Calculations on WC-type vanadium carbide with OFR2 yield a mean atomic volume of 9 Å3/atom. In the lab, VC (Fm-3m) shows a volume of 9.14 Å³/atom (diffraction).
Calculations on In3Ga5As8 (R3m, rhombohedral) with PBE0-1/3+SOC yield a calculated E_gap of 1.5 eV.
Calculations on MgTiRuS4 (Imma, orthorhombic) with r2SCAN meta-GGA yield a bulk modulus B of 89 GPa.
Calculations on amorphous silicon boron oxynitride (Si0.79B0.21O1.426N0.313) with r²SCAN+rVV10 (remark: a learned potential made the glass) yield a longitudinal wave velocity of 6.39 km s⁻¹ and a transverse sound velocity v_t of 3.74 km s⁻¹.
Calculations on Li2ZnSnS4 (P-42c, tetragonal) with GGA-PBEsol yield an electron effective mass of 0.32 mₑ.
Calculations on Co2PtPdCuSi (Pmm2, orthorhombic) (m/n superlattice, m = 3, n = 3) with GGA-PBEsol yield a crystallographic density D_x of 10.19 g cm⁻³, an average nearest-neighbour interatomic distance of 2.371 angstrom, a cell length a of 3.853 angstrom, a b-axis lattice constant of 3.873 angstrom, a c-axis lattice parameter of 16.74 angstrom and a mean interatomic distance between silicon and its 8 nearest neighbouring atoms of 2.359 angstrom.
With vdW-DF-cx, we obtain for Sr2YAgSe4 (P2/m, monoclinic) an electron effective mass of 0.42 mₑ.
Calculations on trigonal silver fulminate (AgCNO) (R-3) with HSE06 hybrid DFT yield a calculated direct gap E_g^dir of 4.29 eV and a calculated E_g (with SOC) of 4.27 eV.